Computed values

[TASK] YS2 (C2/m): hole mass (harmonic mean over directions) = 1.107 m_e
[a fit to the RPA's screening (on r2SCAN's bands)] NaSi2N3 (Cmc2_1, No. 36): inverse range of the screening = 1.41 Å⁻¹
[DD-RSH-CAM] ABW-type AlRbSiO4, Ti on the Al site (Ti_Al): transition level above valence band (+1/0) = 5.62 eV, transition level below conduction band (+1/0) = 3.56 eV
[MS2] NaCl-type LiI: isotropic shear modulus = 14.7 GPa, isotropic Young's modulus = 36.1 GPa, isotropic Poisson's ratio = 0.224, elastic constant C11 = 37.8 GPa, elastic constant C12 = 13.7 GPa, elastic constant C13 = 13.7 GPa [expt.: shear modulus = 10.89 GPa (rock salt, single crystal, 295 K, Hill average of single-crystal constants, ultrasonic pulse), Young's modulus = 27.45 GPa (NaCl structure, polycrystal, 298 K, Voigt-Reuss-Hill average of single-crystal constants, from single-crystal elastic constants), Poisson's ratio = 0.261 (rock salt, single crystal, 295 K, Hill average of single-crystal constants, ultrasonic pulse), C11 = 28.5 GPa (300 K), C12 = 14 GPa (single crystal, 298 K)]